{"compound": "orthorhombic calcium scandate", "space_group": "Cmcm, no. 63", "system": "Sc_Ca, optimal growth conditions for forming the defect", "method": "r2SCAN with HSE06 band edges", "remark": "further charges may be stable", "defect formation enthalpy with the Fermi energy at midgap [eV]": -1.62}
{"compound": "tetragonal ordered Zr₀.₅Ti₀.₅Cu", "space_group": "P4/mmm, no. 123", "method": "DFT (r2SCAN)", "net magnetization [T]": 0.31, "P(E_F) [%]": 7}
{"compound": "triclinic C₉H₁₀ClFO₂S", "space_group": "P1̄, no. 2", "method": "r2SCAN+rVV10", "magnitude of the Cl quadrupole coupling constant [MHz]": 68.5, "highest Cl NQR frequency [MHz]": 34.2, "electric field gradient V_zz at F [×10²¹ V/m²]": 27.3, "electric field gradient asymmetry η at the fluorine nucleus": 0.17}
{"compound": "monoclinic C₁₂H₈MnN₄S₂", "space_group": "C2/c, no. 15", "method": "hybrid DFT (HSE06)", "high-frequency dielectric constant": 3.21, "real part of the refractive index": 1.79, "birefringence": 0.322, "reflectance in the transparent region below the gap": 0.081, "clamped-ion polarisability [Å³ per formula unit]": 31.9}
{"compound": "P-phase copper(I) tetrathiomolybdate", "method": "r2SCAN with spin–orbit coupling", "remark": "The undoped crystal's own electrons and holes change the coefficient by 10 μV/K or more up to 10¹⁸ per cm³ at 900 K, and the second set's often at heavier doping and lower temperature too. Those values hang on the gap, and on giving electrons and holes the same relaxation time. r2SCAN usually makes a gap too narrow. HSE06 gives these bands a gap of 1.82 eV", "intrinsic thermopower at 600 K with a scattering rate proportional to the density of states [μV K⁻¹]": 117, "intrinsic thermopower at 900 K with a scattering rate proportional to the density of states [μV K⁻¹]": 118}
{"compound": "tetragonal AgCr₂O₈Y", "space_group": "I4̄m2, no. 119", "method": "DFT (r2SCAN)", "effective mass of holes in the a–b plane [mₑ]": 3.7, "hole mass parallel to the c-axis [mₑ]": 4.4}
{"compound": "hexagonal Ba₃O₉Te₂", "space_group": "P6₃/mmc, no. 194", "method": "DFT (r2SCAN)", "V/N [A^3/atom]": 15.3, "lab value": "volume 15.19 Å³/atom (diffraction)"}
{"compound": "monoclinic ordered Hg₀.₅Zn₀.₅S", "space_group": "Cm, no. 8", "system": "F_S, Wyckoff position 2a (0.67, 0, 0.52)", "method": "r2SCAN with HSE06 band edges", "E(+1/−1) - E_VBM [eV]": 1.29, "E_CBM - E(+1/−1) [eV]": 0.23}
{"compound": "tetragonal AlBeInSe₄", "space_group": "I4̄, no. 82", "method": "DFT (r2SCAN)", "formation energy [eV per atom]": -0.88}
{"compound": "K2SrCeSe4", "space_group": "P2/m", "method": "r2SCAN+rVV10", "formation energy [eV per atom]": -1.89}
{"compound": "triclinic CaMn₂NbO₆", "space_group": "P1, no. 1", "method": "DFT (PBEsol)", "electron effective mass [mₑ]": 2.29}
{"compound": "orthorhombic GeIn₂Se₅", "space_group": "C222₁, no. 20", "method": "r2SCAN+rVV10", "V/N [A^3/atom]": 28.3}